Task: estimate the r²SCAN + spin-orbit coupling result for HfFe4Ni15 in P4/mmm.
Answer: spin magnetisation 1.12 T

Task: estimate the r2SCAN result for beta-thorium disilicide.
Answer: nearest neighbours (Si–Si) 2.37 Å and nearest neighbours (Th–Si) 3.16 Å

Task: estimate the r2SCAN result for Sr3CaSn16 in Imm2.
Answer: states at the Fermi level 0.52 per eV per atom

Task: estimate the r2SCAN result for HfCo3Al2 in P4/mmm.
Answer: computed band gap 0.00 eV

Task: estimate the r2SCAN result for CaPd2Al3 in P6/mmm (remark: metallic, and in good metals electrons carry most of the heat).
Answer: electronic thermal conductivity by Wiedemann Franz at 300 K 37 W/(m K), bulk over shear modulus 1.86, longitudinal sound speed 5.94 km/s, transverse sound speed 3.32 km/s, mean sound speed 3.70 km/s, Debye temperature 421 K and minimum lattice thermal conductivity 1.0 W/(m K)

Q: What does r²SCAN+rVV10 shifted to the HSE06 gap give for NH4AgMoSe4 in P1?
A: The refractive index at 589 nm (nearly perpendicular to the ac plane) is 2.86, the refractive index at 589 nm (at 16° from a) is 3.27 and the refractive index at 589 nm (at 42° from c) is 3.49.

Q: What does r2SCAN give for terbium(III) selenide in Fddd (remark: 4f levels left out)?
A: The computed band gap is 1.66 eV.

Task: estimate the r²SCAN+U result for CsNpF4 in Pnma.
Answer: electrons per atom (filled shells, F 2p) 5.6 and band centre from the valence band top (filled shells, F 2p) -5.38 eV

Q: What does r²SCAN+rVV10 give for amorphous In80Zn20 oxide (remark: a learned potential made the glass)?
A: The harmonic heat capacity (100 K) is 0.173 J/(g K), the harmonic heat capacity (150 K) is 0.250 J/(g K), the harmonic heat capacity (200 K) is 0.307 J/(g K), the harmonic heat capacity (250 K) is 0.348 J/(g K), the harmonic heat capacity (300 K) is 0.377 J/(g K) and the harmonic heat capacity (400 K) is 0.412 J/(g K).

Q: What does r²SCAN+rVV10 give for La6CSe3S2 in C2/m?
A: The plasma frequency is 3.25 eV, the rms Fermi velocity is 5.16 ×10⁵ m/s, the resistivity times mean free path is 24.9 ×10⁻¹⁶ Ω m², the lowest plasma frequency is 2.83 eV, the highest plasma frequency is 3.46 eV and the resistivity times mean free path along best axis is 22.2 ×10⁻¹⁶ Ω m².

Q: What does r2SCAN give for WFe3Pt12 in P4/mmm?
A: The sizes of spin moments (with spin-orbit coupling, Fe) is 3.58 μB.

Task: estimate the r2SCAN result for Ba5Ru2O9Br2 in P6_3/mmc.
Answer: magnetic moment 0.00 μB/atom

Task: estimate the r²SCAN+rVV10 with HSE06 band edges result for Mg3NF3(100) covered by TiIr3(100) (remark: this method failed a lab check: a barrier's change between two metals on one substrate).
Answer: electron barrier 2.38 eV and hole barrier 3.10 eV

Q: What does r2SCAN give for TiNi2In5 in I4/mmm?
A: The mean Bader basin volume (Ti) is 13.9 Å³, the mean Bader basin volume (Ni) is 14.0 Å³ and the mean Bader basin volume (In) is 20.5 Å³.

Q: What does r2SCAN give for YRuPd2B in P4/mmm?
A: The states at the Fermi level per eV per atom of its element (Y 4d) is 0.038, the states at the Fermi level per eV per atom of its element (Ru 4d) is 0.19, the states at the Fermi level per eV per atom of its element (Pd 4d) is 0.085 and the states at the Fermi level per eV per atom of its element (B 2p) is 0.087.

Q: What does r²SCAN with HSE06 band edges give for TiSi on top of Si(110), with Ge segregation (remark: this method failed its lab check)?
A: The electron barrier is 0.44 eV and the hole barrier is 0.68 eV.

Q: What does HISS give for PbSnPo2 in R-3m?
A: The computed band gap is 0.32 eV.

Q: What does r²SCAN+rVV10 give for C12H11NO3S2 in P-1?
A: The hole mass (at 5° from the normal to the bc plane) is 2.5 m_e, the hole mass (at 3° from c) is 5.4 m_e and the hole mass (at 20° from the normal to the ac plane) is 9.0 m_e.

Task: estimate the r2SCAN result for Cr12P7 in P-6 (remark: metallic, and in good metals electrons carry most of the heat).
Answer: bulk over shear modulus 1.06, longitudinal sound speed 6.28 km/s, transverse sound speed 4.06 km/s, mean sound speed 4.45 km/s, Debye temperature 568 K and minimum lattice thermal conductivity 1.5 W/(m K)

Task: estimate the r2SCAN result for CsTiON in Pca2_1.
Answer: electron mass (along c) 0.83 m_e and electron mass (along a) 1.1 m_e

Task: estimate the r²SCAN+D3 result for demicheleite-(Cl) (bismuth sulfochloride) in Pnma.
Answer: computed least direct gap 2.26 eV
In the lab, BiSCl (Pnma) shows a band gap of 1.89 eV (experimental value quoted from Springer Materials).

Task: estimate the r²SCAN + spin-orbit coupling result for CrMn3Ni12 in P4/mmm.
Answer: spin magnetisation 1.31 T

Q: What does r2SCAN give for a gadolinium trihydride(10-10) slab in P-3c1 (top layer GdH3, then H)?
A: The surface energy is 1.13 J/m2.

Q: What does r2SCAN give for Y5S6 in C2/m?
A: The plasma frequency is 4.26 eV, the rms Fermi velocity is 6.68 ×10⁵ m/s, the resistivity times mean free path is 18.7 ×10⁻¹⁶ Ω m², the lowest plasma frequency is 3.82 eV, the highest plasma frequency is 4.66 eV and the resistivity times mean free path along best axis is 15.8 ×10⁻¹⁶ Ω m².

Task: estimate the PET-MAD-S 1.6 (machine-learned potential) result for TiPt2In in P4/mmm (at the lattice parameters of ScPt2In).
Answer: lowest optical phonon at the zone centre (negative if imaginary) 41.20 cm⁻¹

Q: What does r2SCAN give for a CoGa5(001) slab in I4/mcm (top layer half a plane of Ga, then 2 Ga)?
A: The work function is 4.32 eV.

Task: estimate the r²SCAN+rVV10 result for the TeO2(101)/Ba2ZnN2(001) interface.
Answer: work of separation 1.53 J/m² and shortest distance across 1.94 Å

Q: What does r²SCAN+rVV10 give for C3H11NO7P2Zn in P-1?
A: The bulk over shear modulus is 2.23, the longitudinal sound speed is 4.69 km/s, the transverse sound speed is 2.48 km/s, the mean sound speed is 2.78 km/s, the Debye temperature is 399 K and the minimum lattice thermal conductivity is 1.3 W/(m K).

Task: estimate the r2SCAN result for FeAgAl2 in P4/mmm.
Answer: absorption of a small sphere in water (400 to 700 nm) 15 μm²/μm³ and absorption of a small sphere in water (700 to 1350 nm) 6.4 μm²/μm³

Task: estimate the r²SCAN+rVV10 result for C15H11CuN11 in P-1.
Answer: nearest neighbours (C–H) 1.08 Å, nearest neighbours (N–N) 1.16 Å, nearest neighbours (C–N) 1.33 Å and nearest neighbours (Cu–N) 1.98 Å

Task: estimate the r2SCAN result for Ti2Ni2InSb in I-42d (at 600 K).
Answer: cubic forces at classical thermal displacements percent of harmonic 20, four phonon percent of heat carrying phonons scattering 7 and tunnelling percent of conductivity 5

Task: estimate the r²SCAN+U+rVV10 result for InCrI6 in C2.
Answer: electron mass within layers 7.1 m_e, electron density of states mass 9.0 m_e, effective density of conduction states at 300 K 6.8e+20 per cm³, distance to the next conduction band of its spin 0.01 eV, hole mass 1.5 m_e and hole mass within layers 1.9 m_e